At the DFT-HSE06 level, Cl₂Cs (space group I4/mmm) shows a theoretical energy band gap of 3.39 eV.

At the HSEsol level, antifluorite Li2Se (space group Fm-3m) (at 2 GPa) shows a theoretical energy band gap of 3.69 eV.

According to DFT-r2SCAN, Ca₂LaPd (space group Pnma) has a theoretical energy band gap of 0.00 eV.

At the DFT-HSE06 level, CsK3Se2 (space group P-3m1) shows a theoretical energy band gap of 2.73 eV.

At the DFT-HSE06 level, Ag2HgBr4 (space group I-4) shows a theoretical energy band gap of 2.40 eV.

At the rSCAN level, silicon carbide (space group Imm2) shows a theoretical energy band gap of 0.42 eV. In experiments on SiC (phase not stated), the band gap is 3.26 eV.

At the B3LYP level, YScGaN3 (space group P3m1) (on the lattice of YScInN3) shows a theoretical energy band gap of 2.45 eV.

According to PBE0, barium telluride (space group Fm3̄m) (constrained to the PbTe lattice) has a theoretical energy band gap of 1.77 eV.

According to r²SCAN+D3(BJ), zinc blende indium antimonide (at a pressure of 2 GPa) has a theoretical energy band gap of 0.40 eV. In the lab, InSb (sphalerite, F-43m) at ambient pressure shows a band gap of 0.18 eV (at Γ).

At the HSEsol level, cotunnite-type thorium dioxide shows a theoretical energy band gap of 4.96 eV. Experimentally, ThO2 (fluorite (cubic), Fm-3m) has a band gap of 5.4 eV (single crystal, spectroscopic ellipsometry).

At the PBEsol+D3 level, the (112̄0) facet of Al₂InSb₃ (space group P3m1) (4.5 Å slab) shows a theoretical energy band gap of 1.40 eV.

At the DFT-HSE06 level, calcium niobium oxynitride (space group Cc) shows a theoretical energy band gap of 2.88 eV. Experimentally, CaNbO2N (alloy, Pnma) has a band gap of 2.1 eV (optical absorption edge).